DFT results

| Compound | Symmetry | System | experiment | Method | Volume [Å³ per atom] |
|---|---|---|---|---|---|
| MoCoNiCu | I4̄m2, No. 119 | - | - | EAM (force field) | 12.3 |
| beta-Li₂TiO₃ | C2/c, No. 15 | - | volume 8.86 Å³/atom (diffraction) | r2SCAN+U | 8.8 |
| HgScO2 | R-3m | - | - | r2SCAN+rVV10 | 14.6 |
| KO₃Br | R3m, No. 160 | +2.4% biaxial strain parallel to (0001) | unstrained KO3Br (R3m): volume 16.95 Å³/atom (diffraction) | vdW-DF-cx | 16.9 |
| Al₂Se₃ | Cc, No. 9 | - | volume 24.63 Å³/atom (diffraction) | r2SCAN+rVV10 | 24.8 |
| AlOBr | P2₁/c, No. 14 | - | - | r2SCAN+rVV10 | 20.9 |
| LaTcGeSi | Cmcm | - | - | r2SCAN meta-GGA | 20.3 |
| Li₃Mn₃BiAs₂ | P6̄2m, No. 189 | - | - | r2SCAN meta-GGA | 19.2 |
| MgGeN2 | R3m | +0.75% biaxial strain in the (0001) plane | - | PET-MAD-S 1.6 (machine-learned potential) | 12.1 |
| NaHF(BF₄) | P1̄, No. 2 | - | - | r2SCAN meta-GGA | 10.7 |
| ordered CsI₀.₂₅Br₀.₇₅ | Im3̄m, No. 229 | - | - | DFT (PBE) | 41.9 |
| CdSc₂O₄ | Fd3̄m, No. 227 | - | - | r2SCAN meta-GGA | 13.0 |
| KH | Fm3̄m, No. 225 | - | volume 23.15 Å³/atom (diffraction) | DFT (PBEsol) | 21.7 |
| NbGa3 | I4/mmm | - | volume 15.69 Å³/atom (diffraction) | r2SCAN meta-GGA | 15.7 |
| K2BaSnSe4 | Fddd | - | - | DFT (PBE) | 35.3 |
| β-TeO₂ | - | - | volume 15.36 Å³/atom (diffraction) | r2SCAN+D4 | 15.4 |
| LiMn₆In₂Ga₂Sn₂ | Amm2, No. 38 | - | - | r2SCAN meta-GGA | 17.7 |
| ZnAlSbSe | Cc, No. 9 | - | - | HSE06 hybrid DFT | 26.1 |
| MgPbSnSe3 | P3m1 | - | - | DFT (PBEsol) | 25.2 |
| Mg₂Si | Fm3̄m, No. 225 | +1.5% uniaxial strain parallel to [001] | unstrained Mg2Si (Fm-3m): volume 21.22 Å³/atom (diffraction) | r2SCAN+rVV10 | 21.2 |
| orthorhombic FeS₂ | - | - | volume 13.61 Å³/atom (diffraction) | DFT (PBEsol) | 13.0 |
| Tc₂AlSi₂ | I4/mmm, No. 139 | - | - | r2SCAN meta-GGA | 13.2 |
| Rb₃SrLa₃Se₇ | R3m, No. 160 | - | - | r2SCAN+rVV10 | 33.4 |
| Rb3Ge3Br2ClI6 | Cm | - | - | DFT-LDA | 34.9 |
| SnPb | Fm3̄m, No. 225 | - | - | DFT (PBE) | 31.7 |
| 1T-LiTiS₂ | P3̄m1, No. 164 | - | volume 16.03 Å³/atom (diffraction) | DFT (PBE) | 16.0 |
| ordered Cs₀.₅Rb₀.₅AuI₃ | I4̄m2, No. 119 | - | - | r2SCAN+rVV10 | 40.1 |
| ordered W₀.₅Mo₀.₅GeSi | P4/mmm, No. 123 | - | - | DFT (PBEsol) | 14.1 |
| Ac2NiCu | Fm-3m | - | - | r2SCAN meta-GGA | 26.0 |
| Ba₂AlAs | Amm2, No. 38 | - | - | SevenNet-l3i5 (machine-learned potential) | 34.8 |
| vacancy-ordered double perovskite Rb₂SnBr₆ | Fm3̄m, No. 225 | - | - | DFT (PBE) | 37.0 |
| ScZrSi3 | Pmmn | - | - | r2SCAN meta-GGA | 17.3 |